| Compound | Space group | System | measured | Functional | Remark | Result |
|---|---|---|---|---|---|---|
| Mg2Ni12P7 | P-6 | - | - | DFT-r2SCAN | - | hyperbolic bandwidth 0.00 eV; mean imaginary part of the interband dielectric function from 800 to 2500 nm 37 |
| Ni₁.₅Cu₁.₅Pt | Pm3̄m | random alloy | - | DFT-r2SCAN | - | average Ni–Ni nearest-neighbor distance 2.57 Å; average first-neighbour Ni–Cu interatomic distance 2.60 Å; average first-neighbour Ni–Pt interatomic distance 2.58 Å; average Cu–Cu nearest-neighbor distance 2.59 Å; average first-neighbour Cu–Pt interatomic distance 2.59 Å |
| BaTlInAs2 | C2/m | - | - | r2SCAN+rVV10 shifted to the HSE06 gap | - | theoretical absorption threshold measured from the band-gap energy 0.67 eV; E_onset (direct absorption, α = 10/μm) 1.51 eV; direct-transition absorption coefficient α(589 nm) 26 per μm; maximum theoretical PV efficiency for a 0.5-micrometer-thick absorber (direct absorption only) 4.2 % |
| Ca₅Ge₂P | I4/mcm | - | - | DFT-r2SCAN | - | Ge-site V_zz 12.9 ×10²¹ V/m²; germanium electric field gradient (EFG) asymmetry parameter 0.33; Ge quadrupolar coupling constant C_Q (absolute value) 61.0 MHz; highest nuclear quadrupole resonance frequency of germanium 10.1 MHz; P-site V_zz 0.55 ×10²¹ V/m²; phosphorus electric field gradient (EFG) asymmetry parameter 0.00 |
| Fe₂TaTi | P4/mmm | - | - | DFT-r2SCAN | - | density of states at the Fermi energy including spin-orbit interaction 0.55 per eV per atom; cohesive energy including spin-orbit coupling 5.48 eV/atom |
| BaNRh | P4₂/mmc | - | - | DFT-r2SCAN | metallic, and in good metals electrons carry most of the heat | Pugh ratio (K/G) 2.36; speed of sound (longitudinal) 4.77 km/s; transverse wave speed c_T 2.48 km/s; mean acoustic wave velocity 2.78 km/s; Debye temperature (Θ_D) 302 K; minimum lattice thermal conductivity 0.72 W/mK |
| beryllium | P6₃/mmc | - | a = 2.286, c = 3.583 Å (hcp, 291 K) | r2SCAN+rVV10 | - | a-axis length 2.260 Å; unit-cell parameter c 3.570 Å |
| BeCdTe₂ | Cm | at a temperature of 300 K | - | r2SCAN+rVV10 | - | lattice thermal conductivity 5.8 W/mK; κ_L (isotopically pure) 6.0 W/mK; lattice thermal conductivity including grain-boundary scattering (100 nm grains) 2.9 W/mK; thermal diffusivity α (lattice only) 4.3 mm²/s; heat capacity at constant volume (C_v) 1.36 MJ/(m³ K); specific-heat-weighted anharmonic phonon linewidth in percent of frequency 0.97 |
| CaO₂Zn | Pnma | - | - | DFT-r2SCAN | doubtful | hole eff. mass (directional harmonic avg.) 1.337 m_e |
| Y2Rh12P7 | P-3 | - | - | DFT-r2SCAN | - | incompressibility 213 GPa |
| Ag₂Al₂Se₃Te | C2 | tellurium vacancy, Δμ at the growth limit of lowest defect ΔH_f | - | r2SCAN+rVV10 with HSE06 band edges | - | formation energy (charge +2, Fermi level at VBM) 1.14 eV; formation energy (charge +1, Fermi level at VBM) 2.46 eV; formation energy (charge 0, Fermi level at VBM) 2.29 eV; formation energy (charge -1, Fermi level at VBM) 3.82 eV; formation energy (charge -2, Fermi level at VBM) 5.88 eV |
| AlHf₆NiSb | P6̄ | pH: 10.5 | - | a Pourbaix diagram (r2SCAN, with tabulated energies of ions and oxides) | - | ΔG_pbx (pH 10.5, 0 V) 4.36 eV/atom; dissolved plus gaseous atom fraction on an O- and H-free basis (pH = 10.5, E = 0 V) 11 %; volume of oxygen-bearing solid decomposition products relative to the original volume at 0 V and pH 10.5 1.2 |
| Pd2NbIn | P4/mmm | - | - | DFT-r2SCAN | - | density of states at the Fermi energy 0.65 per eV per atom |
| pyrite-type OsS2 | Pa-3 | - | volume = 14.79 Å³/atom (diffraction) | r2SCAN-L | - | volume 15.2 Å^3/atom |
| HMnO₃P | P2₁/c | - | - | r2SCAN+U | - | elastic constant C11 86.8 GPa; elastic constant C12 47.6 GPa; elastic constant C13 43.8 GPa; elastic constant C22 83.8 GPa; elastic constant C23 38.1 GPa; elastic constant C33 118 GPa |
| AgAl₂Br₈Cs | P3̄ | - | - | r2SCAN+rVV10 | - | in-plane (ab) electron effective mass 0.38 m_e; electron effective mass along c 0.37 m_e |